[r2SCAN meta-GGA] Ag₂ZnGeS₄ (space group No. 121): density ρ = 4.67 g/cm³, signed distance to the hull of all other phases (positive above) = 30 meV atom⁻¹, cohesive energy = 3.32 eV atom⁻¹; vs experiment: Ag2ZnGeS4 (tetragonal): density = 4.6799 g/cm³ (calculated from X-ray lattice parameters)
[r2SCAN meta-GGA] calcium zinc germanide (Ca₃Zn₂Ge₂) (space group No. 12) (remark: metallic, and in good metals electrons carry most of the heat): Pugh's ratio B/G = 1.51, longitudinal speed of sound = 4.70 km/s, speed of sound (transverse waves) = 2.79 km/s, Debye velocity = 3.09 km/s, T_Debye = 322 K, minimum lattice thermal conductivity κ_min = 0.70 W m-1 K-1
[r2SCAN meta-GGA] hafnium titanium sulfide (HfTi₂S) (space group No. 63): average net Bader charge per Hf atom = 0.63 e, average net Bader charge per Ti atom = 0.60 e, average net Bader charge per S atom = -1.83 e
[HSE06 hybrid DFT] hafnium titanium phosphide (HfTi₃P₂) (space group No. 107): density of states within about 0.2 eV of the Fermi energy = 0.387 states/eV per atom
[r2SCAN meta-GGA] La-Rh-Ga compound La₄RhGa₃ (space group No. 25) (remark: metallic, and in good metals electrons carry most of the heat): Pugh's ratio B/G = 3.06, longitudinal speed of sound = 3.46 km/s, speed of sound (transverse waves) = 1.65 km/s, Debye velocity = 1.86 km/s, T_Debye = 185 K, minimum lattice thermal conductivity κ_min = 0.42 W m-1 K-1
[r2SCAN meta-GGA] Ti-Nb-Al compound TiNb₄Al (space group No. 11): unscreened free-electron (Drude) plasma energy = 3.58 eV, minimum unscreened plasma energy over polarizations = 3.40 eV, lowest plasmon excitation energy = 19.59 eV, quasi-static Q_LSPR (−ε_1/ε_2) at 633 nm = 0.34, absorptance averaged over the solar spectrum in the opaque limit = 35 %, visible transmittance T_vis at a film thickness of 10 nm = 22 %
[HSE06 hybrid DFT] diamond cubic Si (space group Fd-3m), Al on Si's site next to a vacancy of Si (remark: the host may rearrange around v_Si(-2)): binding energy (positive means attraction) for Fermi energy at the conduction band edge = 0.92 eV
[r2SCAN meta-GGA] calcium ruthenium platinum germanide (CaRuPtGe₂) (space group No. 119): C11 = 219 GPa, C12 = 88.0 GPa, C13 = 69.9 GPa, C33 = 175 GPa, C44 = 57.6 GPa, C66 = 94.2 GPa
[r2SCAN meta-GGA] YZr₅GeN₂Te (space group No. 59): volume per atom = 18.2 A^3/atom
[r2SCAN meta-GGA] titanium vanadium oxide (TiVO₃) (space group No. 161): density ρ = 4.77 g/cm³, signed distance to the hull of all other phases (positive above) = -24 meV atom⁻¹, cohesive energy = 6.56 eV atom⁻¹
[r2SCAN meta-GGA] Sc-Pt-Au compound Sc₃Pt₂Au (space group No. 123): density of electronic states at ε_F = 0.57 per eV per atom
[HISS+SOC] yttrium zirconium titanium germanide (YZr₄TiGe₄) (space group No. 83): density of states within about 0.2 eV of the Fermi energy = 0.664 states/eV per atom
[HSE06 hybrid DFT] Cs₃SbCl₂F₆ (space group No. 12): calculated direct band gap = 4.34 eV, calculated E_g^SOC = 4.31 eV, calculated lowest direct energy gap with spin–orbit effects = 4.31 eV
[MACE-MPA-0 (machine-learned potential)] Ti3VB4 (space group Cm): polycrystalline shear modulus in the Voigt-Reuss-Hill approximation = 178.6 GPa, aggregate Young's modulus Y (VRH) = 421.9 GPa, max. Γ phonon freq. (computed cell) = 685.0 cm^-1, mixing enthalpy with respect to Cmcm VB and Cmcm TiB = -3.194 meV atom⁻¹, isotropic Poisson ratio (VRH) = 0.181, longitudinal wave velocity of the polycrystalline aggregate = 9.712 km/s
[r²SCAN+rVV10] ZnInGaTe₂S₂ (space group No. 5): mean Zn Bader volume = 15.3 Å³, mean In Bader volume = 21.6 Å³, mean Ga Bader volume = 15.0 Å³, mean Te Bader volume = 39.3 Å³, mean S Bader volume = 29.8 Å³
[r²SCAN with spin–orbit coupling] Zn₄TeSe₃ (space group No. 160) (remark: The undoped crystal's own electrons and holes change the coefficient by 10 μV/K or more up to 10¹⁸ per cm³ at 900 K, and the second set's often at heavier doping and lower temperature too. Those values hang on the gap, and on giving electrons and holes the same relaxation time. r2SCAN usually makes a gap too narrow. HSE06 gives these bands a gap of 1.24 eV): intrinsic carrier concentration at 600 K = 5.8e+15 cm^-3, intrinsic carrier concentration at 900 K = 1.3e+17 cm^-3
[r²SCAN+rVV10] rubidium potassium erbium chloride (Rb₂KErCl₆) (space group No. 14) (remark: 4f levels left out): calculated VBM–CBM gap = 6.14 eV
[r²SCAN+rVV10] P42/mnm SnO2(101) on R-3m Sb2Te3(0001): work of separation (WoS) = 0.46 J/m^2, d_min (film–substrate) = 2.81 Å, dipole-induced potential shift at the interface = 1.03 eV
[r2SCAN meta-GGA] amorphous HfO₂–crystalline Nb₃VN₄ interface, interfacial oxygen 7 nm⁻² (remark: a learned potential made the glass): work function Φ of the detached electrode = 6.280 eV
[r2SCAN meta-GGA] Hf-Mo-Ru compound Hf₃MoRu₂ (space group No. 123): C11 = 331 GPa, C12 = 143 GPa, C13 = 116 GPa, C33 = 339 GPa, C44 = 80.2 GPa, C66 = 78.3 GPa
[r²SCAN+U] Ca₃Co₂Si₄O₁₄ (space group No. 8): effective mass of electrons along the crystallographic a axis = 21 m_e, electron m* (∥ b) = 22 m_e
[r2SCAN meta-GGA] hafnium germanide (Hf₂Ge) (space group No. 140): modulus of rigidity = 102 GPa, Young's modulus = 247 GPa
[GGA-PBEsol] TiTaW2Si2 (space group Fmm2): density of states within about 0.2 eV of the Fermi energy = 0.758 states/eV per atom, polycrystalline shear modulus in the Voigt-Reuss-Hill approximation = 124.6 GPa, aggregate Young's modulus Y (VRH) = 318.7 GPa, Drude ħω_p (rms average over x, y and z) = 4.095 eV, ρ × λ (directional average) = 11.11 10⁻¹⁶ Ω m², isotropic Poisson ratio (VRH) = 0.279
[HSE06+BSE] CsInF₂Cl₂ (space group No. 123): lowest direct exciton binding energy = 0.879 eV, energy of the lowest optically active exciton = 4.159 eV, reflectance at 589 nm = 7.738 %, index of refraction at 589 nm = 1.771
[a dielectric-dependent hybrid with spin–orbit coupling] Ag₀.₅K₀.₅NbO₃/BaTiO₃ heterojunction grown on AgNbO₃(001): valence band offset ΔE_v (positive if lower in BaTiO₃) = 0.0567 eV, calculated E_g(Ag0.5K0.5NbO3) = 2.68 eV, calculated E_g(BaTiO₃) = 3.20 eV
[r2SCAN meta-GGA] iron zinc germanide (Fe₉ZnGe₂) (space group No. 139): unscreened free-electron (Drude) plasma energy = 5.33 eV, minimum unscreened plasma energy over polarizations = 5.12 eV, lowest plasmon excitation energy = 18.15 eV, quasi-static Q_LSPR (−ε_1/ε_2) at 633 nm = 0.19, absorptance averaged over the solar spectrum in the opaque limit = 38 %, visible transmittance T_vis at a film thickness of 10 nm = 26 %
[r²SCAN+rVV10] Ba-Ni-Rh compound Ba₂Ni₂Rh (space group No. 166): mean Ba Bader volume = 41.4 Å³, mean Ni Bader volume = 15.5 Å³, mean Rh Bader volume = 22.8 Å³
[r²SCAN+D3(BJ)] zirconium trisulfide (space group No. 11), +1% uniaxial strain along [100]: calculated VBM–CBM gap = 1.46 eV; vs experiment: unstrained ZrS3 (P21/m): band gap = 2.0 eV (roughly, at an unstated temperature)
[r2SCAN meta-GGA] sodium strontium plutonium oxide (NaSr₂PuO₆) (space group No. 14), at 600 K: phononic part of the thermal conductivity for heat flow along the crystallographic a axis = 1.4 W m-1 K-1, lattice thermal conductivity along the b axis = 1.2 W m-1 K-1, lattice thermal conductivity along the c axis = 1.3 W m-1 K-1
[DD-r²SCANH with spin-orbit coupling] aluminum antimonide (space group No. 223): calculated VBM–CBM gap = 1.34 eV; vs experiment: AlSb (F-43m): band gap = 1.6 eV (300 K)
[r2SCAN meta-GGA] Ag2CuInSe4 (space group I-42m): lattice constant a = 7.219 Å, lattice parameter c = 7.030 Å, density ρ = 6.436 g/cm³, mean NN distance = 2.502 Å, minimum nearest-neighbour distance = 2.412 Å
[r²SCAN+rVV10] scandium iodide (space group No. 148): C15 = -1.2 GPa